Sn₄Pd₃MgLa₂ (space group P4̄m2)
functional: DFT (r2SCAN)
modulus of rigidity: 30.8 GPa
Young modulus: 82.7 GPa
ν: 0.34
ρ: 7.78 g cm⁻³
modulus of hydrostatic compression: 86.7 GPa
universal anisotropy index A^U: 0.51

MnRbSbSe₃ (space group Cmc2₁)
functional: r2SCAN+rVV10
shortest Mn–Se bond length: 2.50 Å
shortest Sb–Se bond length: 2.68 Å
shortest Rb–Se bond length: 3.45 Å

NbP₂ (niobium diphosphide) (space group C2/m), biaxially strained by -0.5% in the (001) plane
functional: hybrid DFT (HSE06)
ΔE vs. the undeformed cell: 0.952 meV per atom
avg. in-plane stress (+ = tension): -1.691 GPa

beta-trisilicon tetranitride, B_Si-Si_N pair
functional: hybrid DFT (HSE06)
remark: B_Si–Si_N(-2) can rearrange into a lower defect; B_Si–Si_N can rearrange into a lower defect
metastable ε(−/2−) − E_v: 3.72 eV
metastable E_c − ε(−/2−): 2.06 eV

Cu₂Nb (space group I4/mmm)
functional: rMS-RPBEl
volume: 13.7 Å³ per atom

CaRe₂O₈ (calcium perrhenate) (space group P3̄m1), lattice fixed to that of CaMn₂O₈
functional: rVV10
lowest zone-center optical phonon frequency (negative if imaginary): 42.55 cm⁻¹

V5CrMn4 (space group P4/mmm)
functional: DFT (r2SCAN)
N_3d(E_F) of V in states/(eV·V atom): 0.42
N_3d(E_F) of Cr in states/(eV·Cr atom): 0.23
N_3d(E_F) of Mn in states/(eV·Mn atom): 0.27

Ti5CN4 (space group R-3m)
functional: DFT (r2SCAN)
median phonon energy weighted by contribution to the resistivity at 77 K: 24 meV

Al₃Sc₂Y₃ (space group Immm)
functional: DFT (r2SCAN)
imaginary part of the interband dielectric function at 3 eV: 15
imaginary part of the interband dielectric function at 5 eV: 5.1

KRu₂P₄O₁₄ (space group P1̄)
functional: DFT (r2SCAN)
shortest P–O bond length: 1.50 Å
shortest Ru–O bond length: 1.97 Å
shortest K–O bond length: 2.53 Å

(101̄2) TiScSbO₆ surface (space group P3̄1c), outermost layer 2 O, subsurface 2 O and TiSb, from the bulk band edges
functional: hybrid DFT (HSE06)
conduction band minimum below the vacuum level: 4.08 eV

Ga3AlN4 (space group I-42m)
functional: DFT (r2SCAN)
lowest zone-center optical phonon frequency (negative if imaginary): 209.4 cm⁻¹
average κ_L at 300 K: 118.3 W m⁻¹ K⁻¹
κ_L (⊥ c, 300 K): 118.8 W m⁻¹ K⁻¹
lattice thermal conductivity κ_L along c at 300 K: 117.4 W m⁻¹ K⁻¹
κ_l,avg (300 K, no isotope scattering): 129.8 W m⁻¹ K⁻¹

Ta₃UK₄O₁₂ (space group Im3̄m)
functional: r2SCAN+U
K-site V_zz: 1.08 ×10²¹ V/m²
EFG asymmetry parameter η at the K site: 0.00
size of the K NMR quadrupolar coupling C_Q: 1.57 MHz
highest K NQR frequency: 0.784 MHz
Ta-site V_zz: -21.9 ×10²¹ V/m²
EFG asymmetry parameter η at the Ta site: 0.00

Sn₄Ga₃AuSr₂ (space group P4̄m2)
functional: DFT (r2SCAN)
imaginary part of the interband dielectric function at 0.5 eV: 44
imaginary part of the interband dielectric function at 0.75 eV: 30
imaginary part of the interband dielectric function at 1 eV: 17
imaginary part of the interband dielectric function at 1.25 eV: 16
imaginary part of the interband dielectric function at 1.5 eV: 22
imaginary part of the interband dielectric function at 2 eV: 27

TaCrSr₂O₆ (space group I4/m)
functional: hybrid DFT (HSE06)
computed E_g: 3.96 eV

Th₂O(PO₄)₂ (dithorium oxide phosphate) (space group Cmce), evaluated at temperature T = 300 K
functional: DFT (r2SCAN)
median v_g of heat-carrying phonons: 2.3 km/s
τ_median of heat-conducting phonons: 7.9 ps

In₄AgRh₃ (space group R3̄m)
functional: DFT (r2SCAN)
shortest Rh–In bond length: 2.76 Å
shortest Ag–In bond length: 2.83 Å

MgInGaSe4 (space group I-4)
functional: r2SCAN+rVV10
B/G ratio: 2.06
v_l: 3.57 km/s
transverse sound velocity: 1.94 km/s
Debye velocity: 2.16 km/s
Debye characteristic temperature: 215 K
amorphous limit of the lattice thermal conductivity: 0.46 W m⁻¹ K⁻¹

MgB₇ (magnesium heptaboride) (space group Imma)
functional: r2SCAN+rVV10
computed E_g: 1.66 eV
lab value: band gap 1.9 eV (single crystal, UV-vis spectroscopy)

ZnCuAgSiTe₂Se₂ (space group P1)
functional: hybrid DFT (HSE06)
volume: 25.7 Å³ per atom

Bi₂La₆SbSe₃ (space group C2/m)
functional: r2SCAN+rVV10
occupied Bi 6p band centre relative to E_F: -2.24 eV
5s orbital population per Sb atom (occupied states): 1.5
occupied Sb 5s band centre relative to E_F: -9.22 eV
5p orbital population per Sb atom (occupied states): 3.7
occupied Sb 5p band centre relative to E_F: -2.39 eV
4p orbital population per Se atom (occupied states): 4.5

Ca3CoNb2O9 (space group P21/c)
functional: r2SCAN+U
E above hull: 0.0 meV per atom
ρ: 4.71 g cm⁻³

Lu₃LaO₆ (space group R3)
functional: hybrid DFT (HSE06)
computed smallest valence-to-conduction band gap at the same k-point: 5.782 eV

Pd₃Mg₂As (space group R3̄m)
functional: rev-vdW-DF2
computed E_g: 0.00 eV